First-principles data

C7H5Br2NO2 (P-1) (-2% [001] uniaxial strain) was studied in OFR2, where its computed smallest direct gap equals 2.778 eV.

Within HSE06, cesium hexafluoroaurate (11-20) (R-3) (t_film = 11.9 Å) is found to have a computed smallest direct gap of 4.605 eV.

CS14 (R-3m) (+3% biaxial strain in the (0001) plane, other dimensions held) was studied in r2SCAN, where its computed smallest direct gap equals 2.927 eV.

TiPt2S3Se3 (Cm) (-2.25% biaxial strain in the (001) plane, other dimensions held) was studied in RS-DDH, where its computed smallest direct gap equals 0.815 eV.

Within HSE06, cristobalite-type boron phosphate (I-4) (at a pressure of 4 GPa) is found to have a computed smallest direct gap of 10.15 eV.

CFN (I4mm) was studied in rVV10, where its computed smallest direct gap equals 5.834 eV.

Within r2SCAN, Ga6P3SbAs2 (Cm) is found to have a computed smallest direct gap of 0.636 eV.

InGa3N4 (Amm2) was studied in MVS, where its computed smallest direct gap equals 1.514 eV. In experiments on InGa3N4 (alloy, P63mc), the band gap is 2.55 eV (film, 105 nm, 295 K, optical transmission).